{"formula": "zinc-blende cadmium telluride", "case": "+2% (001) biaxial strain", "xc": "DFT-PBEsol", "D_calc [g cm⁻³]": 5.758, "average nearest-neighbor distance [Å]": 2.824, "minimum first-shell coordination distance d_min of Te [Å]": 2.824, "longest Te–neighbour distance in the first coordination sphere [Å]": 2.824, "(001) out-of-plane strain [%]": -2.753, "observed": "unstrained CdTe (F-43m): density 5.85 g/cm³ (polycrystal, hot-pressed)"}
{"formula": "Ir2Si", "sg": "Pnma", "xc": "DFT (r2SCAN)", "heat of formation [eV per atom]": -0.49}
{"formula": "KNbOBr4", "sg": "C2", "xc": "r2SCAN+rVV10", "D_calc [g cm⁻³]": 4.10, "decomposition energy (negative if stable) [meV per atom]": -19, "cohesive energy (E_coh) [eV per atom]": 4.06}
{"formula": "AgLa", "sg": "R-3m", "xc": "DFT (r2SCAN)", "average DOS within approximately ±0.4 eV of the Fermi level [states/eV per atom]": 0.966}
{"formula": "A15 IrNb3", "case": "+1.2% (001) biaxial strain", "xc": "DFT (r2SCAN)", "strain energy E_s [meV per atom]": 6.879, "mean in-plane normal stress in the tension-positive convention [GPa]": 5.701}
{"formula": "Fr2AgTaS4", "sg": "Fddd", "xc": "r2SCAN+rVV10", "mean atomic volume [Å^3/atom]": 33.1}
{"formula": "α-molybdenum diboride", "case": "under an applied pressure of 20 GPa", "xc": "DFT-PBE", "lowest optical-branch frequency at the BZ center (negative for an imaginary mode) [cm^-1]": 327.0}
{"formula": "CrLiRb2F5", "sg": "I4/mmm", "xc": "r2SCAN+U+rVV10", "maximum magnetic moment on an individual atom [Bohr magnetons]": 2.96, "μ_0M_s [T]": 0.00, "E(lowest non-FM order) − E(FM) [meV per magnetic atom]": -59}
{"formula": "TlF", "sg": "I4/m", "xc": "hybrid DFT (HSE06)", "calculated lowest direct bandgap [eV]": 3.75}
{"formula": "Hf2BCl2", "sg": "R-3m", "xc": "r2SCAN+rVV10, from the Fermi surface", "average plasma frequency [eV]": 4.01}
{"formula": "Ba2LaN2", "sg": "R-3m", "xc": "r2SCAN+rVV10", "energy per unit area required to peel a layer from the bulk [meV Å⁻²]": 48.1}
{"formula": "Zn2STe", "sg": "P3m1", "xc": "PBEsol on HSE06 bands + spin-orbit coupling", "electron mobility averaged over all directions at 300 K [cm²/(V s)]": 443.9, "basal-plane electron mobility at 300 K [cm²/(V s)]": 424.2, "c-axis component of the electron mobility tensor at 300 K [cm²/(V s)]": 483.5, "directionally averaged electron mobility in the plane of the applied strain at T = 300 K [cm²/(V s)]": 424.2, "cross-plane electron mobility (normal to the strained plane, 300 K) [cm²/(V s)]": 483.5, "orientation-averaged mobility of holes at 300 K [cm²/(V s)]": 153.2}
{"formula": "MgGeN2 (magnesium germanium nitride)", "sg": "P3m1", "case": "-3% (0001) biaxial strain", "xc": "DFT-PBEsol", "remark": "doubtful", "harmonic average of the effective mass of holes over crystal directions [mₑ]": 0.570}
{"formula": "KLuS2 (potassium lutetium sulfide)", "sg": "R-3m", "xc": "DFT (r2SCAN)", "D_calc [g cm⁻³]": 4.68, "cohesive energy (E_coh) [eV per atom]": 4.91}
{"formula": "GaLa3", "sg": "P63/mmc", "xc": "DFT-PBE", "mean atomic volume [Å^3/atom]": 30.2}
{"formula": "BiRhZr", "sg": "F-43m", "xc": "r2SCAN+rVV10", "effective hole mass m_h* along the direction of largest mass [mₑ]": 0.53, "separation ΔE between the top valence band and the next lower band at the hole band edge [eV]": 0.00, "smallest vertical gap to the next band up among states near the conduction band edge [eV]": 0.38, "minimum energy spacing between the highest and second-highest valence bands near the band edge [eV]": 0.00, "averaged effective mass of the heavier carrier type (electron or hole) [mₑ]": 1.29}
{"formula": "La2Na2Sb2O", "sg": "I4/mmm", "xc": "r2SCAN+rVV10", "bulk modulus K [GPa]": 56}
{"formula": "BiMgLi2H", "sg": "Immm", "xc": "optB86b-vdW", "mean atomic volume [Å^3/atom]": 17.5}
{"formula": "B2 rhodium aluminide", "sg": "Pm-3m", "xc": "DFT (r2SCAN)", "remark": "doubtful", "average DOS within approximately ±0.4 eV of the Fermi level [states/eV per atom]": 0.268}
{"formula": "Ni2B", "sg": "I4/mcm", "case": "-2% biaxial strain in the (100) plane", "xc": "DFT-PBE", "remark": "doubtful", "mean in-plane normal stress in the tension-positive convention [GPa]": -7.670}
{"formula": "fluorite-type cobalt(II) fluoride", "xc": "r2SCAN+rVV10", "D_calc [g cm⁻³]": 5.32, "cohesive energy (E_coh) [eV per atom]": 4.49, "observed": "CoF2 (P42/mnm): density 4.43 g/cm³, cohesive energy 4.37 eV per atom (heats of formation)"}
{"formula": "CSi5", "sg": "P3m1", "xc": "DFT (LDA)", "average DOS within approximately ±0.2 eV of the Fermi level [states/eV per atom]": 0.113}
{"formula": "GaCsSe2-mC16", "xc": "r2SCAN+rVV10", "D_calc [g cm⁻³]": 4.50, "decomposition energy (negative if stable) [meV per atom]": 24, "cohesive energy (E_coh) [eV per atom]": 3.46}
{"formula": "MoTaC2", "sg": "R3m", "xc": "PET-MAD-S 1.6 (machine-learned potential)", "elastic stiffness constant C44 [GPa]": 48.51, "Poisson's ratio from the Hill-averaged bulk and shear moduli": 0.416, "longitudinal acoustic velocity (polycrystalline average) [km/s]": 5.463, "polycrystalline shear wave velocity [km/s]": 2.068, "elastic Debye temperature θ_D [K]": 294.4}
{"formula": "Be2Mo6C7", "sg": "R-3m", "xc": "DFT (r2SCAN)", "direction-averaged CLTE at 300 K (full QHA with r2SCAN) [10⁻⁶/K]": 4.4, "fraction of the positive thermal expansion cancelled by negative-Grüneisen phonons at 300 K (r2SCAN) [%]": 0.0}
{"formula": "NbSe2 (niobium diselenide)", "case": "nanosheet, bilayer, 180° twist, Se above a hollow site", "xc": "SCAN", "average DOS within approximately ±0.2 eV of the Fermi level [states/eV per atom]": 0.834}
{"formula": "AlFeMnB2", "sg": "Cmcm", "case": "double counting: fixed, kelvin: 300", "xc": "PBEsol+DMFT at 300 K with a fixed double counting, paramagnetic", "paramagnetic DMFT band gap [eV]": 0.0, "DMFT mass enhancement 1/Z": 2.8, "electronic specific heat coefficient γ per formula unit from dynamical mean-field theory [mJ/(mol K²)]": 48.7, "largest dynamically screened local magnetic moment along a single axis in the paramagnetic phase (DMFT) [Bohr magnetons]": 0.7, "maximum root-mean-square z component of the instantaneous local moment in DMFT [Bohr magnetons]": 1.97}
{"formula": "Pb2Na5H", "sg": "Immm", "xc": "r2SCAN with spin-orbit coupling", "signed inversion gap at the r2SCAN level (positive if normal, negative if inverted) [eV]": -0.10}
{"formula": "In3Zn2PdLu3", "sg": "P-62m", "xc": "DFT (r2SCAN)", "D_calc [g cm⁻³]": 9.73, "cohesive energy (E_coh) [eV per atom]": 3.64, "density of states at the Fermi level [per eV per atom]": 0.42}
{"formula": "SrCaY2O5", "sg": "Cmcm", "xc": "DFT-PBE", "D_calc [g cm⁻³]": 4.74, "decomposition energy (negative if stable) [meV per atom]": 21, "cohesive energy (E_coh) [eV per atom]": 6.28}
{"formula": "GaInSe2", "sg": "Pmn21", "xc": "PBE+D3(BJ)", "effective mass of electrons [mₑ]": 0.09}
{"formula": "trigonal barium disilicide", "sg": "P-3m1", "case": "NSP calculation", "xc": "r2SCAN+rVV10", "mean atomic volume [Å^3/atom]": 25.2, "observed": "BaSi2 (P-3m1): volume 25.20 Å³/atom (diffraction)"}